Simulation summary

With r²SCAN, we obtain for CaGeF (R-3m) a calculated energy gap of 1.5 eV. Calculations on AgInGeO4 (I-4, #82) with DD-RSH-CAM yield a calculated energy gap of 3.8 eV. With r²SCAN-L, we obtain for pyrite-type GeN2 (+1.5% biaxial strain in the (001) plane) a calculated energy gap of 2.3 eV. Calculations on WZr3Si3Ge (Pm) with PBEsol yield a calculated energy gap of 0.0 eV. With HSE06, we obtain for HfRhPtSi (I-4m2, #119) a calculated energy gap of 0.0 eV. With HSE06, we obtain for Y4Ge3S12 (R3c, #161) a calculated energy gap of 3.0 eV. With r²SCAN, we obtain for Hf6Zn5In (Immm, #71) a calculated energy gap of 0.0 eV. Calculations on BeSiO3 (R-3c, #167) with r²SCAN yield a calculated energy gap of 7.0 eV. With rev-vdW-DF2, we obtain for C2HgN2S2 (C2/m, #12) a calculated energy gap of 2.1 eV. With HSE06, we obtain for 2H-AgGaO2 a calculated energy gap of 2.1 eV. When AgGaO2 (α, delafossite, R-3m) is measured, the band gap is 2.38 eV. With PBEsol+D3(BJ), we obtain for Cu2CdGeTe4 (Ama2) (on the lattice of Cu2CdSiTe4) a calculated energy gap of 0.0 eV. With HSE06, we obtain for MoCoSi (P4/nmm, #129) a calculated energy gap of 0.0 eV. Calculations on KAsSe2 (Cc) with HSEsol yield a calculated energy gap of 2.3 eV. Calculations on Ta2Nb3Bi (Amm2, #38) with HSE06 yield a calculated energy gap of 0.0 eV. Calculations on C24H12 (P21/c) with HSE06+D3 yield a calculated energy gap of 3.2 eV. Experiment gives C24H12 (P21/c) an optical gap of 2.8 eV (film, 100 nm, electron energy-loss spectroscopy). Calculations on CdI2-type GeI2 with HSE06 yield a calculated energy gap of 2.6 eV. In experiments on GeI2 (P-3m1), the band gap is 2.59 eV (optical measurement). With HSE06, we obtain for YAs3S6 (P21/m, #11) a calculated energy gap of 1.3 eV. With HSE06, we obtain for KLaO2 (P63/mmc, #194) a calculated energy gap of 5.2 eV. With LDA, we obtain for InB7P6As2 (P3m1) (+0.8% biaxial strain in the (0001) plane) a calculated energy gap of 0.0 eV. Calculations on Tl3La2CeTe6 (C2/m, #12) with HSE06 yield a calculated energy gap of 1.3 eV. Calculations on Na2CuZnF6 (P21/c, #14) with HSE06 yield a calculated energy gap of 4.1 eV. With r²SCAN+rVV10, we obtain for Sr3Ge10 (R-3m, #166) a calculated energy gap of 0.0 eV. Calculations on Rb3Mn2Cl4F3 (Imm2, #44) with HSE06 yield a calculated energy gap of 5.5 eV. Calculations on ScCoFeGe2 (I-4m2) (-2.25% biaxial strain in the (001) plane, other dimensions held) with HSE06 yield a calculated energy gap of 0.0 eV. With HSE06, we obtain for Ti2NbN3 (Immm, #71) a calculated energy gap of 0.0 eV. With G0W0 with spin-orbit coupling, we obtain for γ-Ge3N4 (Fd-3m, #227) a calculated energy gap of 3.6 eV. Calculations on MoRuGe (P-6m2, #187) with r²SCAN yield a calculated energy gap of 0.0 eV. Calculations on Sr2Cu2Zn (Immm, #71) with rSCAN yield a calculated energy gap of 0.0 eV. Calculations on TiVGaGeC (Pnma, #62) with r²SCAN yield a calculated energy gap of 0.0 eV. Calculations on epsilon-Fe2N-type W2C (+1.6% uniaxial strain along [0001]) with HSE06 yield a calculated energy gap of 0.0 eV. When unstrained W2C (hexagonal) is measured, the band gap is 0 eV (a metal, no gap). Calculations on ZrTa3S8 (Pmma, #51) with vdW-DF-cx yield a calculated energy gap of 0.0 eV. Calculations on C13H9CoNO5 (C2/c, #15) with HSE06 yield a calculated energy gap of 3.0 eV.